Simulation summary

compound; space group; system; theory; remark; result; experimental value
tetragonal AlCuNi₂; I4̄m2; -; LDA (VWN); -; "DOS within ~0.2 eV of EF 0.509 states/eV per atom; average vF 4.814 10⁵ m/s"; -
SrNiHgGa2; P4/mmm; -; rSCAN; -; DOS within ~0.2 eV of EF 0.523 states/eV per atom; -
tetragonal BiCa₄N₂SbZn₂; P4/mmm; +3% shear strain between [001] and [110]; r2SCAN; -; "DOS within ~0.2 eV of EF 0.092 states/eV per atom; strain energy per atom 3.464 meV/atom; shear stress τ 1.802 GPa"; -
tetragonal CCaSnY₂; P4/mmm; -; LDA; -; DOS within ~0.2 eV of EF 0.131 states/eV per atom; -
tetragonal Al₂BLaOs₂; P4/mmm; -; HSE06; -; DOS within ~0.2 eV of EF 0.266 states/eV per atom; -
tetragonal Ir₄Pd₃V; I4/mmm; -; LDA; -; DOS within ~0.2 eV of EF 0.919 states/eV per atom; -
ZnInGaGeN4; Pm; on the lattice of ZnInGaSnN4; optB88-vdW; -; DOS within ~0.2 eV of EF 0.029 states/eV per atom; -
cubic B₆K; Pm3̄m; -; WC; -; DOS within ~0.2 eV of EF 0.239 states/eV per atom; -
CoNi3Se4; P-43m; -1.5% biaxial strain in the (110) plane, other dimensions held; r2SCAN; -; "DOS within ~0.2 eV of EF 0.616 states/eV per atom; spin polarisation in the vicinity of the Fermi level 48.65 %; maximum local spin moment 1.629 μB; orbital moment of the most magnetic element 0.063 μB; strain energy per atom 3.309 meV/atom; average in-plane stress (tensile positive) -1.942 GPa"; -
tetragonal AsBaHHg; P4/nmm; -1% biaxial strain in the (001) plane; HSE03; -; "DOS within ~0.2 eV of EF 0.066 states/eV per atom; strain energy per atom 1.012 meV/atom; average in-plane stress (tensile positive) -0.719 GPa"; -
tetragonal CuRh₂Zr₃; P4/mmm; -; vdW-DF-cx; -; DOS within ~0.2 eV of EF 0.812 states/eV per atom; -
VNbN2; Pmm2; -; PBEsol; -; "DOS within ~0.2 eV of EF 0.135 states/eV per atom; VRH shear modulus G 242.1 GPa; modulus of elasticity (Hill average) 586.6 GPa; ħω_p (directional average) 1.681 eV; direction-averaged resistivity scaling figure of merit (ρ0λ) 50.40 10⁻¹⁶ Ω m²; Poisson's ratio from the Hill-averaged bulk and shear moduli 0.211"; -
W2TiS2Se4; P3m1; -; mTASK; -; DOS within ~0.2 eV of EF 0.253 states/eV per atom; -
HfGe2; Fddd; -; r2SCAN+SOC; -; DOS within ~0.2 eV of EF 0.323 states/eV per atom; -
cubic InIr₂Sc; Fm3̄m; -; TM; -; "DOS within ~0.2 eV of EF 0.173 states/eV per atom; average vF 4.427 10⁵ m/s"; -
tetragonal FeVW; P4/nmm; -; TM; doubtful; "DOS within ~0.2 eV of EF 0.521 states/eV per atom; spin polarisation in the vicinity of the Fermi level 5.47 %; maximum local spin moment 2.149 μB"; -
tetragonal Bi₂CTi₆; I4/mmm; (101) face, 14.5 Å film; PBEsol; doubtful: the average over energy may be far from the value at the Fermi level itself, and can even change the other way; DOS within ~0.2 eV of EF 1.105 states/eV per atom; -
cubic Be₄GeOs; F4̄3m; on the lattice of Be4FeGe; SCAN; -; DOS within ~0.2 eV of EF 0.132 states/eV per atom; -
tetragonal C₃Ge₂Si₅; I4̄m2; -1.6% biaxial strain in the (001) plane; AM05; -; DOS within ~0.2 eV of EF 0.196 states/eV per atom; -
Cs2KAgF6; Fm-3m; -; SCAN; doubtful: a missing or small moment may come from starting with too little spin, or none; DOS within ~0.2 eV of EF 1.047 states/eV per atom; -
monoclinic Ba₂HN₂; C2/c; -; HSE06; doubtful: the k-mesh, or the interpolation on it, may be too coarse; DOS within ~0.2 eV of EF 0.141 states/eV per atom; -
Au3AsSe4; P-43m; -; PBEsol; -; DOS within ~0.2 eV of EF 0.571 states/eV per atom; -
orthorhombic AlO₄W; Cmmm; +1.5% uniaxial strain along [010], other dimensions held; HSE06; -; "DOS within ~0.2 eV of EF 0.057 states/eV per atom; strain energy per atom 3.016 meV/atom; σ (uniaxial, tension positive) 6.330 GPa"; -
orthorhombic Sc₂Sn₄Y; Immm; -; rev-vdW-DF2; -; DOS within ~0.2 eV of EF 0.515 states/eV per atom; -
trigonal AuCo₃Sn₂; P3̄m1; (101̄0) face, 14.9 Å film; PBEsol; -; "DOS within ~0.2 eV of EF 0.923 states/eV per atom; spin polarisation in the vicinity of the Fermi level -31.48 %; maximum local spin moment 1.384 μB"; -
hexagonal AsGaLa₂Pd₂; P6̄m2; -; LAK; -; DOS within ~0.2 eV of EF 0.744 states/eV per atom; -
AsCo₂Te₂; -; nanosheet; r2SCAN+rVV10; -; DOS within ~0.2 eV of EF 0.445 states/eV per atom; -
trigonal AgSi₂SrZn₂; P3̄m1; -; optB86b-vdW; -; DOS within ~0.2 eV of EF 0.452 states/eV per atom; -
tetragonal AlGa₂Zr; P4/mmm; -; r2SCAN; -; "DOS within ~0.2 eV of EF 0.421 states/eV per atom; average vF 7.552 10⁵ m/s"; -
tetragonal O₃RuSr; I4/mcm; -; r2SCAN+SOC; -; "DOS within ~0.2 eV of EF 0.254 states/eV per atom; maximum local spin moment 1.423 μB; largest single-atom μ_orb (magnitude) 0.031 μB"; O3RuSr (Pnma): ordered moment = 1.4 μB (for Ru, at a low temperature, by neutron diffraction, on a powder)
α-ThSi2-type Ge₂La; -; +1.5% uniaxial strain along [001]; LDA+SOC; doubtful; DOS within ~0.2 eV of EF 0.383 states/eV per atom; -
cubic CuMoTaV; F4̄3m; -; PBEsol; -; "DOS within ~0.2 eV of EF 1.135 states/eV per atom; average vF 2.571 10⁵ m/s; spin polarisation in the vicinity of the Fermi level -0.60 %; VRH shear modulus G 39.33 GPa; modulus of elasticity (Hill average) 111.0 GPa; second-order elastic constant C11 235.2 GPa"; -